First-principles data

Q: What does r²SCAN+U give for Y3Fe4GaO12 in I-42d?
A: The formation energy is -2.65 eV/atom.

Q: What does r²SCAN+rVV10 with HSE06 band edges give for TiN(100)/GaTe monolayer (remark: this method failed a lab check: a barrier's change between two contacts, against spectra)?
A: The n-type Schottky barrier height is 0.22 eV and the p-type Schottky barrier height is 1.903 eV.

Q: What does LDA give for the (110) facet of Ta₂NbRu in Fm3̄m (13.5 Å thick)?
A: The computed VBM–CBM gap is 0.00 eV.

Q: What does r²SCAN give for the (100) facet of MgCu2-type CaAl₂ (terminated by a half-occupied layer of Al over Ca)?
A: The γ_surf is 1.04 J m⁻².

Q: What does r²SCAN give for Ca₄Pu₃RuN₈ in R3̄m?
A: The formation energy is -1.19 eV/atom.

Q: What does r²SCAN give for BeZnSi2As4 in I-4?
A: The max. EO coefficient rij is 1.76 pm/V, the (n³r)_max is 58.3 pm/V and the maximum electro-optic figure of merit n³r/ε (ε along the field) is 5.03 pm/V.

Task: estimate the r²SCAN+rVV10 result for Cs₂AgLaI₆ in P3̄m1.
Answer: hull distance 6 meV per atom, energy of cohesion 3.26 eV/atom, calculated density 4.84 g/cm³ and formation energy with SOC -1.474 eV/atom

Task: estimate the HSE result for Ti2Cu3 in P4/nmm (+1.2% biaxial strain in the (001) plane).
Answer: magnetic moment per atom 0.09 μ_B/atom

Task: estimate the r²SCAN+rVV10 result for C₁₀H₄N₂S₂ in P2₁/c ((010) plane strained biaxially by +3%).
Answer: atomic volume 12.5 Å3/atom
Experiment gives unstrained C10H4N2S2 (P21/c) a volume of 12.86 Å³/atom (293 K, diffraction).

Q: What does PET-MAD-S 1.6 (machine-learned potential) give for W₃VC₄ in Cmm2?
A: The lowest zone-center optical phonon frequency (negative if imaginary) is 179.6 cm^-1.

Q: What does r²SCAN give for Gd2WO6 in P212121?
A: The lattice vibrational free energy at 50 K is 63 meV per atom, the lattice vibrational free energy at 100 K is 61 meV per atom, the lattice vibrational free energy at 200 K is 50 meV per atom, the lattice vibrational free energy at 298 K is 32 meV per atom, the lattice vibrational free energy at 600 K is -62 meV per atom and the lattice vibrational free energy at 1000 K is -242 meV per atom.

Q: What does r²SCAN+SOC give for Mg₂NbN₃ in C2/c?
A: The VB spin splitting is 0.00 meV, the valence-band spin-splitting coefficient α is 0.00 eV Å, the spin-orbit-induced spin splitting in the conduction band is 0.00 meV and the spin-splitting coefficient α for conduction electrons is 0.00 eV Å.

Q: What does r²SCAN give for L12 ScGa₃ in Pm3̄m?
A: The plasma energy ħω_p is 7.1 eV, the Fermi velocity vF (rms) is 0.85 ×10⁶ m/s, the D(EF) including both spins is 0.45 per eV per atom, the dimensionless electron–phonon coupling (EPC) strength λ is 0.57, the electron-phonon coupling parameter for transport is 0.58 and the λtr-weighted median phonon energy is 17 meV.
When it is measured, the electron–phonon coupling constant is 0.45 (by McMillan's formula, inverted McMillan formula from Tc and the Debye temperature).

Task: estimate the HSE result for the C_{O}–Zr_{Si} complex in alpha-quartz SiO₂ (remark: C_O–Zr_Si(+2) may not be converged).
Answer: binding energy of the complex (positive if bound) for (C_{O}-Zr_{Si})⁺² from C_{O}⁺² + Zr_{Si}⁰ 1.20 eV

Task: estimate the r²SCAN result for Ca₆Au₅P in Cmmm.
Answer: 3d-projected local density of states at the Fermi level per eV per calcium atom 0.44, 5d-projected local density of states at the Fermi level per eV per gold atom 0.033 and 3p-projected local density of states at the Fermi level per eV per phosphorus atom 0.12

Q: What does DD-RSH-CAM give for wurtzite LiBr in P6₃mc?
A: The computed electronic band gap from the dielectric-dependent range-separated hybrid DD-RSH-CAM is 8.33 eV.
As measured, LiBr (rock salt, Fm-3m) has a band gap of 7.6 eV (mostly low-temperature values).